| compound | space group | case | expt. | functional | remark | top optical phonon [cm-1] |
|---|---|---|---|---|---|---|
| Co6SiSb | P4/mmm, No. 123 | - | - | MACE-MPA-0 (machine-learned potential) | without LO-TO splitting | 269 |
| Al5AsSb4 | I-4m2, No. 119 | - | - | r2SCAN | without LO-TO splitting | 351 |
| Sr4Ti5Si4O22 | C2/m, No. 12 | - | - | r2SCAN | without LO-TO splitting | 1107 |
| Ta2NbC2 | C2/c | - | - | PET-OMat-S (machine-learned potential) | without LO-TO splitting | 692 |
| MgSiO3 | Ibam | - | MgSiO3 (R-3): highest zone-centre phonon = 802 cm⁻¹ (powder, 293 K, Raman spectroscopy) | PBEsol | without LO-TO splitting | 1092 |
| C2H5N7O4 | P2_1/c, No. 14 | at 1 GPa | - | rVV10 | without LO-TO splitting | 3301 |
| pyrochlore lanthanum hafnate | - | - | highest zone-centre phonon = 755 cm⁻¹ (pyrochlore, powder, highest Raman-active mode, F2g, Raman spectroscopy) | PBEsol | without LO-TO splitting | 747 |
| NiAg3In2 | P-3m1 | - | - | PBEsol | without LO-TO splitting | 165 |
| Ag3ZnF7 | Cm, No. 8 | - | - | r2SCAN | has imaginary modes; without LO-TO splitting | 424 |
| LaAu2Si2 | I4/mmm, No. 139 | - | - | HSE06 | without LO-TO splitting | 418 |
| lithium peroxide (LiO) | P4_2/mnm, No. 136 | +0.8% [100] uniaxial strain | unstrained LiO (P63/mmc): highest zone-centre phonon = 790 cm⁻¹ (powder, Raman) | BLYP | without LO-TO splitting | 811 |
| Ti5Mo3 | Im-3m, No. 229 | - | - | EAM (force field) | without LO-TO splitting | 324 |
| AgCuHgSiS4 | I-4, No. 82 | - | - | PET-OMat-S (machine-learned potential) | without LO-TO splitting | 476 |
| RaMgSbH | P3m1 | - | - | PET-MAD-S 1.6 (machine-learned potential) | without LO-TO splitting | 1029 |
| stibiocolumbite (NbSbO4) | - | - | - | r2SCANh | without LO-TO splitting | 920 |
| HfSH2 | R3m, No. 160 | - | - | HSE06 | without LO-TO splitting | 1480 |
| Mg2AlCr3S8 | R-3m | - | - | r2SCAN | without LO-TO splitting | 394 |
| Cr2WF8 | P-1, No. 2 | - | - | r2SCAN+U | without LO-TO splitting | 631 |
| Mg2Co3O8 | P-1, No. 2 | - | - | r2SCAN+U | without LO-TO splitting | 711 |
| LiAuSe | Cmcm, No. 63 | - | - | PET-MAD-S 1.6 (machine-learned potential) | without LO-TO splitting | 381 |
| B4N2PAs | P3m1, No. 156 | shear strain of +2.25% between the [11-20] and [0001] directions | - | GFN1-xTB (tight binding) | without LO-TO splitting | 965 |
| NaBH4 | P42/nmc | - | NaBH4 (rock salt type, face-centred cubic, Fm-3m): highest zone-centre phonon = 2325 cm⁻¹ (powder, Raman spectroscopy) | r2SCAN | without LO-TO splitting | 2465 |
| TlInSeCl6 | I-4, No. 82 | -0.8% [001] uniaxial strain | - | r2SCAN | without LO-TO splitting | 290 |
| Fe2Mn | P-3m1, No. 164 | - | - | r2SCAN | doubtful; without LO-TO splitting | 235 |
| zirconium titanate (ZrTiO4) | Pc, No. 7 | - | ZrTiO4 (zirconium titanate, Zr/Ti disordered, Pbcn): highest zone-centre phonon = 790 cm⁻¹ (powder, Raman spectroscopy) | r2SCAN | without LO-TO splitting | 781 |
| Co3Ga4 | R-3m, No. 166 | - | - | r2SCAN | without LO-TO splitting | 264 |
| KRbH2F4 | I422, No. 97 | - | - | LDA | without LO-TO splitting | 1699 |
| calcium thioaluminate (CaAl2S4) | R-3m, No. 166 | shear strain of +1.5% between the [1-100] and [0001] directions | - | HSE06+D3 | without LO-TO splitting | 601 |
| Zr4PdAg | Cmmm | - | - | MACE-MPA-0 (machine-learned potential) | without LO-TO splitting | 208 |
| CoIn4Ni8 | C2/m | - | - | MACE-MPA-0 (machine-learned potential) | without LO-TO splitting | 219 |
| Mg3Pb4S7 | R-3m, No. 166 | +2.25% [0001] uniaxial strain, lateral dimensions fixed | - | PBEsol | without LO-TO splitting | 319 |
| zircon-type hafnium silicate | - | at 10 GPa | HfSiO4 (I41/amd) at ambient pressure: highest zone-centre phonon = 1022 cm⁻¹ (powder, Raman spectroscopy) | r2SCAN | without LO-TO splitting | 1085 |